DFT results

MgFeGe in #129 by r2SCAN → formation energy -0.2 eV/atom
Li8RhO6 in #148 by r2SCAN → formation energy -1.8 eV/atom
Na3Fe5O9 in #15 by HSE06 → formation energy -1.8 eV/atom
BeCd3Te4 in I-42m by MS1 → formation energy -0.4 eV/atom
La7GaTi8Sb8O48 in #149 by PBEsol → formation energy -2.6 eV/atom
CoPtNi3Al5 in #139 by PBEsol → formation energy -0.7 eV/atom
PbGe3Te4 in R3m by r2SCAN+rVV10 → formation energy -0.1 eV/atom
ScAlF6 in R-3 by OFR2 → formation energy -3.7 eV/atom
Ti4Pt3NiGe4 in R3m by r2SCAN → formation energy -0.9 eV/atom
Co5Pd3 in R3m, spins ferromagnetic by r2SCAN → formation energy 0.1 eV/atom
Cu2ZnSnS4 in I-4 by LDA → formation energy -0.5 eV/atom; vs experimental value: formation enthalpy -468 kJ/mol, or -0.606 eV per atom (at 298 K, by reaction calorimetry from simple sulphides)
SrRuP in #129 by r2SCAN+rVV10 → formation energy -0.9 eV/atom
YScSi4CN6 in #186 by r2SCAN → formation energy -1.4 eV/atom
VNi in #141 by r2SCAN → formation energy -0.1 eV/atom
Sn2SiGe2 in R3m by SevenNet-0 (machine-learned potential) → formation energy 0.1 eV/atom
Zr2Ti2Fe2As3 in #46 by PBEsol → formation energy -0.8 eV/atom
HfZrVS6 in #146 by r2SCAN+D3(BJ) → formation energy -1.5 eV/atom
VAg3 in #221 by PBEsol → formation energy 0.4 eV/atom
Y2TiSnO7 in #74 by r2SCAN → formation energy -3.2 eV/atom
AuCu2Mg in #119 by PBEsol → formation energy -0.2 eV/atom
triclinic CuWO4 in #2 by HSEsol → formation energy -1.7 eV/atom; vs experimental value: formation enthalpy -1105 kJ/mol (298 K)
Cs2InPuBr6 in #14 by r2SCAN+U → formation energy -1.8 eV/atom
Hf2TiSnTe2S6 in #6 by SevenNet-l3i5 (machine-learned potential) (remark: doubtful: it includes the strain energy of another functional's geometry) → formation energy -1.1 eV/atom
ZnBiP14 in Pnma by r2SCAN → formation energy 0.0 eV/atom